DFT results

When Al<sub>3</sub>GaN<sub>6</sub>Sc<sub>2</sub> (P3m1, trigonal) is calculated with r²SCAN, the a-axis lattice constant is 3.000 Å, the cell parameter along the c axis is 14.60 Å, the calculated density is 4.736 g/cc and the average nearest-neighbor distance ⟨d<sub>NN</sub>⟩ is 2.094 Å.
We ran TPSS on AsNiY (P6<sub>3</sub>mc, hexagonal) (in the YPdAs lattice) and found that its near-Fermi-level density of states (DOS, window half-width ≈ 0.2 eV) is 0.399 states/eV per atom.
We ran PBEsol on B<sub>2</sub>Ru<sub>3</sub>Y (P6/mmm, hexagonal) and found that its calculated density is 8.906 g/cc, its average nearest-neighbor distance ⟨d<sub>NN</sub>⟩ is 2.310 Å, its a-axis lattice constant is 5.452 Å, its cell parameter along the c axis is 2.996 Å and its mean Y-site bond distance (CN = 20) is 3.110 Å. In the lab, it shows a = 5.471, c = 3.027 Å (295 K, powder X-ray diffraction).
When Ge<sub>2</sub>N<sub>4</sub>Zr (R3m, rhombohedral) is calculated with PET-OMAD-S+D3(BJ) (machine-learned potential), the atomic volume is 11.1 Å³/atom.
When Ge<sub>2</sub>LaPdRh (P4/nmm, tetragonal) is calculated with r²SCAN, the interband ε<sub>2</sub> at 0.5 eV is 81, the interband ε<sub>2</sub> at 0.75 eV is 59, the interband ε<sub>2</sub> at 1 eV is 38, the interband ε<sub>2</sub> at 1.25 eV is 22, the interband ε<sub>2</sub> at 1.5 eV is 13 and the interband ε<sub>2</sub> at 2 eV is 8.2.
When Hf4WIn3 (P4/mmm) is calculated with r²SCAN, the bandgap calculated with spin–orbit coupling (SOC) is 0.00 eV.
We ran r²SCAN on CrPt6Ga (P4/mmm) and found that its ω<sub>p</sub> is 4.60 eV, its root-mean-square Fermi velocity is 3.17 ×10⁵ m/s, its λ × ρ<sub>0</sub> is 8.65 ×10⁻¹⁶ Ω m², its ω<sub>p</sub>,min is 4.40 eV, its maximum plasma frequency is 4.69 eV and its product of bulk resistivity and mean free path (ρ<sub>0λ</sub>) along the optimal axis is 8.32 ×10⁻¹⁶ Ω m².
When the rhombohedral gallium oxide (10-11)/cubic boron phosphide (110) heterojunction is calculated with r2SCAN+rVV10 with HSE06 band edges, the valence band offset ΔE<sub>v</sub> (positive if lower in the substrate) is -3.72 eV and the conduction band offset ΔE<sub>c</sub> (positive if lower in the substrate) is -1.03 eV.
When Al<sub>2</sub>Ga<sub>3</sub>Sc (P-3m1, trigonal) (in the YGa<sub>3</sub>Al<sub>2</sub> lattice) is calculated with PBEsol, the phonon-induced electrical resistivity parallel to the basal plane at 300 K is 18.86 μΩ cm, the e-ph resistivity at 300 K (I ∥ c) is 40.60 μΩ cm, the electron-phonon coupling constant λ is 0.362 and the average distance an electron travels between collisions at 300 K is 10.90 nm.
We ran r²SCAN on As<sub>6</sub>CuPd (C2/m, monoclinic) and found that its As–As nearest-neighbor distance is 2.47 Å, its minimum Cu–As interatomic distance is 2.50 Å and its minimum Pd–As interatomic distance is 2.53 Å.
When monolayer arsenene on ZrSiSe is calculated with r2SCAN+rVV10, the unrelaxed work of separation W<sub>sep</sub> is 0.261 J/m², the vertical separation d<sub>z</sub> at the interface is 3.41 Å, the contact work function is 4.89 eV and the sheet-induced vacuum level shift is 0.0646 eV.
When C<sub>14</sub>H<sub>4</sub>Br<sub>10</sub> (P-1, triclinic) (at p = 2 GPa) is calculated with PET-OMat-S+D3(BJ) (machine-learned potential), the atomic volume is 15.5 Å³/atom. Measurements on C14H4Br10 (P-1) at ambient pressure find a volume of 17.65 Å³/atom (273 K, diffraction).
When IrPt<sub>5</sub>V<sub>2</sub> (Amm2, orthorhombic) is calculated with r²SCAN, the atomic volume is 14.6 Å³/atom.
When CaGaIrSn (C2/m, monoclinic) is calculated with r²SCAN, the mean Bader effective charge Q<sub>B</sub> of Ca is 1.40 e, the mean Bader effective charge Q<sub>B</sub> of Ir is -1.62 e, the mean Bader effective charge Q<sub>B</sub> of Ga is 0.09 e and the mean Bader effective charge Q<sub>B</sub> of Sn is 0.13 e.
We ran r2SCAN+rVV10 on Ca5Au3 (I4/mcm) and found that its intermediate principal plasma energy normalized to the largest is 1, its solar-weighted absorptance of a planar surface is 31 %, its light transmittance τ<sub>v</sub> of a layer of thickness 10 nm under daylight illumination is 43 %, its quasi-static Q<sub>LSPR</sub> (−ε<sub>1</sub>/ε<sub>2</sub>) at 1550 nm is 0.41, its optical reflectivity at a wavelength of 1550 nm is 72 % and its 1550 nm reflectivity contrast between light polarizations is 5 points.
We ran r2SCAN+rVV10 on Ag<sub>2</sub>Gd<sub>2</sub>Se<sub>3</sub>Te (Cm, monoclinic) and found that its magnetization M is 0.00 μB/atom.
When C9H11CuNO3 (P-1) is calculated with r2SCAN+rVV10, the minimum H–C interatomic distance is 1.08 Å, the minimum C–O interatomic distance is 1.24 Å, the minimum N–C interatomic distance is 1.34 Å and the minimum Cu–O interatomic distance is 1.92 Å.
When Br<sub>6</sub>Cu<sub>2</sub>Sn (R-3, rhombohedral) is calculated with HSE06, the atomic volume is 31.5 Å³/atom.
When LaFe2GeSi (I4mm) is calculated with r²SCAN, the magnetization M is 1.05 μB/atom.
We ran r²SCAN on the (310) surface of AlMgP<sub>3</sub>Si (C222<sub>1</sub>, orthorhombic) and found that its γ<sub>surf</sub> is 0.92 J/m².
We ran r²SCAN on Al<sub>2</sub>CoIr (P4/mmm, tetragonal) and found that its Co-site field-gradient asymmetry parameter is 0.00, its modulus of the cobalt nuclear quadrupole coupling e²Qq/h is 6.69 MHz, its highest zero-field quadrupole resonance frequency of the Co nuclei is 1.43 MHz, its principal EFG component V<sub>zz</sub> at the Al site is -1.04 ×10²¹ V/m² and its Al-site field-gradient asymmetry parameter is 0.84.
We ran r2SCAN+rVV10 shifted to the HSE06 gap on Cs4Na2BiAs (No. 187) and found that its theoretical blueshift of the absorption onset from the bandgap is 0.38 eV, its direct-transition absorption onset at α = 10 × 10⁴ cm⁻¹ is 1.72 eV, its direct-transition absorption coefficient α(589 nm) is 35 per μm and its theoretical maximum power conversion efficiency of a 0.5 μm thick solar cell from direct absorption is 18.2 %.
We ran PBEsol on CoNi<sub>2</sub>Pt<sub>3</sub>Si<sub>3</sub> (Imm2, orthorhombic) (uniaxial [001] strain of +1.5%) and found that its near-Fermi-level density of states (DOS, window half-width ≈ 0.2 eV) is 0.707 states/eV per atom, its strain-induced change in total energy is 1.843 meV/atom and its axial stress under uniaxial loading (tensile positive) is 2.815 GPa.
When holes in InLaO<sub>6</sub>Te (P-31c, trigonal) is calculated with r2SCAN+SOC (remark: The holes are so heavy that they may hop rather than move in bands, which the calculation assumes), the thermoelectric power at 900 K and a carrier density of 1e+18 cm⁻³ is 875 μV/K, the thermoelectric power at 900 K and a carrier density of 1e+19 cm⁻³ is 677 μV/K, the thermoelectric power at 900 K and a carrier density of 1e+20 cm⁻³ is 479 μV/K and the thermoelectric power at 900 K and a carrier density of 1e+21 cm⁻³ is 281 μV/K.
We ran r²SCAN on AlHf<sub>2</sub>Ni<sub>4</sub>Si<sub>3</sub> (P-4m2, tetragonal) and found that its interband ε<sub>2</sub> at 0.5 eV is 50, its interband ε<sub>2</sub> at 0.75 eV is 32, its interband ε<sub>2</sub> at 1 eV is 28, its interband ε<sub>2</sub> at 1.25 eV is 20, its interband ε<sub>2</sub> at 1.5 eV is 16 and its interband ε<sub>2</sub> at 2 eV is 14.
When Al<sub>2</sub>Cu<sub>4</sub>TiZn (I4<sub>1</sub>/amd, tetragonal) is calculated with r²SCAN, the ⟨ε<sub>2</sub>^inter⟩ (800–2500 nm) is 43.
We ran r2SCAN+rVV10 on PdRbS<sub>4</sub>V (I4/mcm, tetragonal) and found that its ratio of bulk modulus to shear modulus is 2.25, its longitudinal sound velocity is 3.21 km/s, its shear-wave speed c<sub>s</sub> is 1.70 km/s, its Debye sound velocity v<sub>D</sub> is 1.90 km/s, its Debye temp. is 186 K and its minimal lattice thermal conductivity (k<sub>min</sub>) is 0.40 W m-1 K-1.
When Na<sub>2</sub>Mn(SeO<sub>4</sub>)<sub>2</sub>·2H<sub>2</sub>O (P2<sub>1</sub>/c, monoclinic) is calculated with HSE06, the theoretical minimum direct band gap is 4.13 eV.
We ran r2SCAN+rVV10 with HSE06 band edges on an arsenic-for-selenium substitution in Sb<sub>2</sub>Se<sub>3</sub> (C2/m, monoclinic) (4i site at (0.47, 0, 0.71), under the growth conditions most favorable for the defect) and found that its charge-state +1 formation energy (E<sub>F</sub> at the VB maximum) is 0.90 eV, its charge-state 0 formation energy (E<sub>F</sub> at the VB maximum) is 0.84 eV and its charge-state -1 formation energy (E<sub>F</sub> at the VB maximum) is 0.84 eV.
We ran r2SCAN+rVV10 shifted to the HSE06 gap on Ho<sub>2</sub>PmRb<sub>3</sub>Se<sub>6</sub> (C2/m, monoclinic) and found that its refractive index at 589 nm normal to the ab plane is 2.31, its index of refraction for b-polarized light (589 nm) is 2.46 and its index of refraction for a-polarized light (589 nm) is 2.46.
We ran r²SCAN on K2Ti(IO3)6 (R-3) and found that its stiffness coefficient c<sub>15</sub> is 7.3 GPa.
When C5H4LiNO3S (P-1) is calculated with r2SCAN+rVV10, the formation energy from the elements is -0.57 eV atom⁻¹.